VO₂ (Pmma, orthorhombic), XPS O 1s signal, reference: IrO2, in space group 136 by DFT (r2SCAN) -> core-level binding energy referenced to the Fermi level 528.85 eV, chemical shift of the core level -1.15 eV, initial-state contribution to the core-level shift -1.46 eV, final-state part of the XPS binding energy shift 0.32 eV
Sr2CdO3 (I4/mmm), at 16 GPa by DFT (LDA) -> atomic volume 13.6 A^3/atom
zinc-blende AlAs, C_{As}-V_{Al} complex by hybrid DFT (HSE06) (remark: C_As–v_Al(0) can rearrange into a lower defect; C_As–v_Al can rearrange into a lower defect; v_Al can rearrange into a lower defect) -> pair binding energy (energy cost of separating the pair) for neutral pair from neutral constituents 0.10 eV
KLiTmF₅ (P2₁/c, monoclinic), T/K = 300 by DFT (r2SCAN) -> a-axis phonon thermal conductivity κph 2.4 W/m·K, lattice thermal conductivity along the b axis 1.6 W/m·K, c-axis lattice thermal conductivity 2.5 W/m·K
Y5Co3 (Cmcm) by DFT (r2SCAN) -> highest magnetic moment on any atom 1.37 Bohr magnetons, magnetization 0.00 T, modulus of the electron spin polarization P(EF) 0.00 %, energy of the lowest non-ferromagnetic order relative to the ferromagnetic state -28 meV per magnetic atom
ordered In₀.₂₅Ga₀.₇₅N (Cm, monoclinic) by DFT (r2SCAN) -> shear elastic modulus 92 GPa, modulus of elasticity 235 GPa
TiTaRu₂ (Fm3̄m, cubic), (110) surface by DFT (r2SCAN) -> vacuum work function 4.59 eV
Ti₃SiC₂ (P6₃/mmc, hexagonal) by DFT (r2SCAN) -> shear elastic modulus 149 GPa, modulus of elasticity 356 GPa [lab value: shear modulus = 143.8 GPa, Young's modulus = 330 GPa (approximate)]
ordered AlSb₀.₅P₀.₅ (P4̄m2, tetragonal) by r²SCAN+rVV10 -> highest lattice vibrational frequency 426 cm⁻¹, ωLO,max at Γ 426 cm⁻¹, mean vibrational frequency 248 cm⁻¹, Debye temperature ΘD based on the mean phonon frequency ⟨ω⟩ 475 K, largest gap in the phonon spectrum 49 cm⁻¹, energy of zero-point lattice vibrations 46.1 meV/atom
Sc5Al3 (P4/mmm) by MACE-MPA-0 (machine-learned potential) -> elastic stiffness coefficient c44 65.97 GPa, ν_VRH 0.247, polycrystalline longitudinal sound velocity 6.269 km/s, vt (polycrystal) 3.636 km/s, ΘD (elastic) 435.7 K
Fm-3m Ir(111) on P6222 NbSi2(0001) by r²SCAN+rVV10 -> work per unit area to separate the interface into two free surfaces 5.89 J/m², shortest interatomic distance across the interface 2.37 angstrom, work function difference (film minus the substrate) 1.49 eV
Sr₂ErGaS₅ (Cmc2₁, orthorhombic) by DFT (r2SCAN) (remark: 4f levels left out) -> energy above the ground-state hull 17 meV/atom, D_calc 4.43 g/cc
RbNaHgF₆ (P312, trigonal) by DFT (PBEsol) -> atomic volume 19.4 A^3/atom
cubic PbZrO₃ (Pm3̄m, cubic), XPS Pb 4f signal, reference: lead, in space group 225 by DFT (r2SCAN) -> binding energy below the valence band edge 136.98 eV, chemical shift of the core level 0.08 eV, initial-state contribution to the core-level shift -1.37 eV, final-state part of the XPS binding energy shift 1.45 eV
TlLaF₄ (P4/mmm, tetragonal) by HSE06+BSE (remark: doubtful) -> electron–hole binding energy of the lowest direct excitonic state 1.013 eV, energy of the lowest optically active exciton 4.370 eV, n_BSE(589 nm) 1.914
Mg3Zn3Mn2Mo7ON14 (P3m1) by DFT (r2SCAN) -> phonon mean free path at which the normalized cumulative κL reaches 0.5 (BTE with r2SCAN, T = 300 K) 16.1 nm, four-phonon contribution to the total scattering rate of heat-carrying phonons at 300 K (BTE, r2SCAN) 12.2 %, r2SCAN gain in phonon thermal conductivity at 300 K with all elements monoisotopic 16.5 %
Cu₂MgGeTe₄ (I4̄2m, tetragonal) by r²SCAN + spin-orbit coupling -> r²SCAN energy gap with spin-orbit interaction 0.22 eV
Mg2NiRh5B2 (P4/mbm) by DFT (r2SCAN) -> net magnetic moment μ 0.15 μB per atom
Sr₂CoZnN (P4/mmm, tetragonal) by DFT (r2SCAN) -> Sr-site Vzz -11.2 ×10²¹ V/m², electric field gradient asymmetry η at the strontium nucleus 0.38, modulus of the strontium nuclear quadrupole coupling e²Qq/h 82.4 MHz, highest nuclear quadrupole resonance frequency of strontium 13.6 MHz, Co-site Vzz 0.01 ×10²¹ V/m², Zn-site Vzz -2.25 ×10²¹ V/m²
CaCuAuGa₂ (I4̄m2, tetragonal) by DFT (r2SCAN) -> ρλ product along the least favorable axis 11.0 ×10⁻¹⁶ Ω m²
LaAuGa₅ (P4/mmm, tetragonal) by DFT (r2SCAN) -> bare Drude plasma energy 5.40 eV, minimum Drude plasma frequency over polarization directions 4.14 eV, lowest plasmon energy ħω_pl 13.63 eV, −ε1/ε2 at 633 nm 0.34, solar absorptance of an opaque sample 30 %, visible transmittance T_vis at a film thickness of 10 nm 16 %
ordered AlP₀.₇₅As₀.₂₅ (P3m1, trigonal), (112̄0) surface, 9.7 Å slab by revTPSS -> calculated Eg (direct) 1.874 eV
Ge-Se-As glass (45 at.% Se and 8 at.% As, balance Ge) by r²SCAN+rVV10 (remark: a learned potential made the glass; this method failed its lab check; its conductivities tend to be low) -> AF thermal conductivity at 100 K 0.185 W/m·K, AF thermal conductivity at 150 K 0.200 W/m·K, AF thermal conductivity at 200 K 0.206 W/m·K, AF thermal conductivity at 250 K 0.209 W/m·K, AF thermal conductivity at 400 K 0.212 W/m·K, AF thermal conductivity at 500 K 0.213 W/m·K
K₂Hg₃Si₂S₈ (C2, monoclinic) by r²SCAN+rVV10 -> average net Bader charge per K atom 0.84 e, average net Bader charge per Hg atom 0.58 e, average net Bader charge per Si atom 2.69 e, average net Bader charge per S atom -1.10 e
Sr₆HfO₈ (Fm3̄m, cubic) by hybrid DFT (HSE06) -> ΔHf -2.98 eV atom⁻¹
AgCrIrO₆ (P3̄1c, trigonal) by DFT (r2SCAN) -> closest Cr–O contact distance 1.88 angstrom, closest Ir–O contact distance 1.92 angstrom, closest Ag–O contact distance 2.28 angstrom
Mg3Ag2Ga4Al2 (P-3m1) by DFT (r2SCAN) (remark: metallic, and in good metals electrons carry most of the heat) -> ratio of bulk modulus to shear modulus 2.30, longitudinal acoustic velocity 4.66 km/s, transverse sound velocity 2.45 km/s, vm 2.74 km/s, Debye temperature (ΘD) 307 K, κph,min 0.75 W/m·K
Si₇C (Pmm2, orthorhombic), keeping the Ge₇C lattice by MS0 -> calculated bandgap 0.53 eV
FeSbO₄ (I4̄m2, tetragonal) by r²SCAN+U -> conduction-band density-of-states effective mass 0.53 m_e, effective density of states in the conduction band at 300 K 9.6e+18 per cm³, energy separation to the next conduction band of the same spin 0.19 eV, mh* 5.9 m_e, effective hole mass for density of states calculations 15 m_e, 300 K effective density of valence-band states NV 1.5e+21 per cm³
PdIn3 (Cmcm) by DFT (r2SCAN) -> B0 74 GPa
Y₃Au₄Zn₂ (Amm2, orthorhombic), (131) surface by DFT (r2SCAN) -> E_surf 1.11 J/m²
AlSc₂CSn (P4/mmm, tetragonal) by LAK -> ΔHf -0.51 eV atom⁻¹